compound  space group  case  method  average volume per atom [Å3/atom]  lab value
Al8C3N4  R-3m  -  r²SCAN+rVV10  11.0  volume = 10.93 Å³/atom (diffraction)
cubic BaTiO₃  -  +0.5% uniaxial strain along [110]  PET-OMAD-S+D3(BJ) (machine-learned potential)  12.3  unstrained BaTiO3 (Pm-3m): volume = 12.86 Å³/atom (diffraction)
LiSiB  #216  -  r2SCAN  10.4  -
platinum telluride PtTe₂  #164  -  r²SCAN+rVV10  25.1  volume = 24.43 Å³/atom (diffraction)
CoSe  P-3m1  -  r2SCAN  21.9  CoSe (P63/mmc): volume = 15.12 Å³/atom (diffraction)
CdFeF4  I41/amd  -  r²SCAN+U  14.6  -
strontium manganese molybdenum oxide Sr₂MnMoO₆  #139  -  r2SCAN  12.2  Sr2MnMoO6 (P21/c): volume = 12.81 Å³/atom (diffraction)
manganese platinum fluoride MnPtF₆  #148  -  r²SCAN+rVV10  12.7  volume = 13.30 Å³/atom (diffraction)
Ga₄P₃N  #215  -  PET-OMAD-S (machine-learned potential)  17.6  -
ZrVO₃(PO₄)  #2  -  r2SCAN  17.5  -
γ-VH₂  -  -  r2SCAN  6.1  volume = 6.49 Å³/atom (diffraction)
tetradymite Bi₂Te₂S  #166  -  PBE  34.2  volume = 32.48 Å³/atom (diffraction)
Ca6MgHg2  I4/mcm  -  r2SCAN  33.6  -
Th₂H(NH₂)N₂  #8  -  r²SCAN+rVV10  12.9  -
lutetium tantalum oxide LuTaO₄  #13  -  HSE06  12.4  volume = 11.92 Å³/atom (diffraction)
palladium boride PdB  #62  -  PBEsol  10.2  -
Al₃Pt intermetallic  #223  -  LDA  14.7  -
RhPd₃ intermetallic  #221  -  PBE  15.0  -
Cd(NH₃)₂Br₂  #63  -  r²SCAN+rVV10  13.3  -
zinc-blende GaP  F-43m  -  PET-MAD-S 1.6 (machine-learned potential)  20.2  volume = 20.24 Å³/atom (diffraction)
β-Si₃N₄  #176  -2.25% biaxial strain in the (10-10) plane  PET-OMAD-S (machine-learned potential)  10.2  unstrained Si3N4 (P63/m): volume = 10.42 Å³/atom (diffraction)
potassium zinc fluoride K₃Zn₂F₇  #139  -  r2SCAN  14.4  volume = 14.60 Å³/atom (diffraction)
ThCoAl  P-62m  -  r2SCAN  18.8  -
AlHfCN  #160  -  r2SCAN  10.7  -
CdI2-type MgI₂  #164  -  r²SCAN+rVV10  34.3  volume = 34.18 Å³/atom (150 K, diffraction)
In₂NAs  #115  -  PBE  21.9  -
niobium arsenide NbAs  #109  -  PET-OMAD-S (machine-learned potential)  17.2  volume = 17.39 Å³/atom (diffraction)
B2 ScCd  Pm-3m  -  AM05  20.9  -
sulvanite-type Cu₃NbSe₄  -  -  PBEsol  21.9  -
potassium lithium bromide KLi₄Br₅  #9  -  r2SCAN  28.4  -
glaserite-type Cs₃NaMo₂O₈  -  -  HSE06  21.1  -
body-centered cubic Au  -  -  PBE  18.0  Au (Fm-3m): volume = 16.88 Å³/atom (293 K, diffraction)